{"compound": "AlGa5N5As", "space_group": "P3m1", "system": "at 6 GPa", "method": "HSE06", "density of states within about 0.4 eV of the Fermi energy [states/eV per atom]": 0.058}
{"compound": "LaNiSi (lanthanum nickel silicide)", "space_group": "P-6m2", "method": "r2SCAN", "ε″ (interband, 0.5 eV)": 30, "ε″ (interband, 0.75 eV)": 79, "ε″ (interband, 1 eV)": 33, "ε″ (interband, 1.25 eV)": 24, "ε″ (interband, 1.5 eV)": 19, "ε″ (interband, 2 eV)": 11}
{"compound": "Hf3ScP4", "space_group": "P3m1", "method": "r2SCAN", "density of states within about 0.2 eV of the Fermi energy [states/eV per atom]": 0.311}
{"compound": "1L phosphorene contacted by Ru(10-11)", "method": "r2SCAN+rVV10", "remark": "the sheet didn't stay whole", "rigid work of separation [J/m²]": 4.820, "interlayer distance [angstrom]": 1.676, "contact work function [eV]": 5.109, "vacuum level (VL) shift due to the added sheet [eV]": -0.685}
{"compound": "intermetallic Cu6InSn", "space_group": "P-6m2", "method": "r2SCAN", "E_form [eV/atom]": 0.00}
{"compound": "Sc3AgN (scandium silver nitride)", "space_group": "C2/c", "system": "(11-1) face", "method": "r2SCAN", "specific surface energy [J/m²]": 1.44}
{"compound": "Ba2Y2O5 (barium yttrium oxide)", "space_group": "C2/m", "system": "Ba(Y)", "method": "DD-RSH-CAM", "remark": "further charges may be stable", "(-/0) charge transition level above the VBM [eV]": 2.13, "(-/0) charge transition level below the CBM [eV]": 3.58}
{"compound": "RbLiCd3O4 (rubidium lithium cadmium oxide)", "space_group": "Cm", "system": "uniaxial strain ε = +0.5% along [010]", "method": "GW (G0W0@HSE06)", "calculated lowest direct bandgap [eV]": 2.329}
{"compound": "RbAuPo", "space_group": "Pmma", "method": "r2SCAN+rVV10 shifted to the HSE06 gap", "refractive index na at 589 nm": 4.16, "index of refraction along b at a wavelength of 589 nm": 2.24, "refractive index nc at 589 nm": 4.42}
{"compound": "CGeSi4", "space_group": "Cm", "method": "PET-OMat-S (machine-learned potential)", "lowest zone-center optical phonon frequency (negative if imaginary) [cm⁻¹]": 124.6}
{"compound": "Eu3SbO7", "space_group": "Cmcm", "system": "121Sb Mössbauer spectrum", "method": "r2SCAN", "isomer shift (IS) at the Sb site relative to InSb [mm/s]": 7.97, "Mössbauer quadrupole coupling of antimony [mm/s]": -5.76, "main component Vzz of the EFG tensor at Sb [×10²¹ V/m²]": 13.1, "η of the EFG at Sb": 0.36}
{"compound": "CrZn6Ga6", "space_group": "C2/m", "method": "r2SCAN", "density of states within about 0.4 eV of the Fermi energy [states/eV per atom]": 0.340, "spin polarization near the Fermi level [%]": -9.45, "largest local spin magnetic moment μ_spin [μB]": 3.278}
{"compound": "NaScAt4", "space_group": "P2/m", "method": "r2SCAN+rVV10", "average electron effective mass [m_0]": 1.20}
{"compound": "Ga2Se5 (gallium selenide)", "space_group": "C2/m", "system": "valence-band holes", "method": "HSE06+SOC", "S at carrier concentration 1e+18 cm⁻³ and T = 600 K [μV/K]": 641, "S at carrier concentration 1e+19 cm⁻³ and T = 600 K [μV/K]": 444, "S at carrier concentration 1e+20 cm⁻³ and T = 600 K [μV/K]": 253, "S at carrier concentration 1e+21 cm⁻³ and T = 600 K [μV/K]": 95}
{"compound": "BaTa2Se6", "space_group": "P-31m", "method": "r2SCAN+rVV10", "main component Vzz of the EFG tensor at Ba [×10²¹ V/m²]": -0.42, "η of the EFG at Ba": 0.00, "Ba quadrupolar coupling constant CQ (absolute value) [MHz]": 2.38, "highest zero-field quadrupole resonance frequency of the Ba nuclei [MHz]": 1.19, "main component Vzz of the EFG tensor at Ta [×10²¹ V/m²]": -12.3, "η of the EFG at Ta": 0.00}
{"compound": "AlTi36N40 (aluminum titanium nitride)", "space_group": "P-4", "method": "r2SCAN", "bulk modulus K [GPa]": 279}
{"compound": "C7H10ClN", "space_group": "Pca2_1", "method": "r2SCAN+rVV10", "valence-band separation Ev1 − Ev2 [eV]": 0.00}
{"compound": "TiSn3Te7S", "space_group": "Pm", "method": "HSE12", "calculated band gap [eV]": 0.00}
{"compound": "BaSO3", "space_group": "Pm", "method": "r2SCAN", "G-modulus [GPa]": 17.9, "E-modulus [GPa]": 48.3, "Poisson's coefficient ν": 0.35, "crystal density [g cm⁻³]": 4.33, "B [GPa]": 50.2, "elastic anisotropy index Aᵁ": 5.2, "experimental value": "BaSO3 (P21/m): density = 4.44 g/cm³"}
{"compound": "Ba3SrMg2Si4O14", "space_group": "Cm", "system": "absolute temperature 600 K", "method": "r2SCAN", "phonon thermal conductivity [W/(m·K)]": 1.7, "lattice thermal conductivity without isotope scattering [W/(m·K)]": 1.7, "lattice thermal conductivity at a crystallite size of 100 nm [W/(m·K)]": 1.5, "phononic thermal diffusivity [mm²/s]": 0.70, "CV per unit volume [MJ/(m³ K)]": 2.49, "anharmonic linewidth/frequency (heat-capacity-weighted, %)": 4.7}
{"compound": "Al4TiO8 (aluminum titanium oxide)", "space_group": "C2/m", "method": "r2SCAN", "hull distance [meV atom⁻¹]": 21, "energy of cohesion [eV/atom]": 6.50, "crystal density [g cm⁻³]": 3.57}
{"compound": "Bi4Te3S3", "space_group": "Pmn2_1", "system": "sheared by +2.25% between the [010] and [100] axes", "method": "DD-r2SCANH", "calculated lowest direct bandgap [eV]": 1.255, "experimental value": "unstrained Bi2Te1.5S1.5 (alloy, R-3m): band gap = 0.2 eV (ARPES at 10-80 K)"}
{"compound": "Ag2TeS", "space_group": "P2_1", "method": "r2SCAN", "average Bader volume of Ag [Å^3]": 21.8, "average Bader volume of Te [Å^3]": 30.5, "average Bader volume of S [Å^3]": 24.0}
{"compound": "Pmmn Ag3Sn(021) on Fm-3m Ba2MgWO6(111)", "method": "r2SCAN+rVV10 with HSE06 band edges", "remark": "this method failed a lab check: a barrier's change between two metals on one substrate", "Schottky barrier height for electrons [eV]": 1.45, "Schottky barrier height for holes [eV]": 2.84}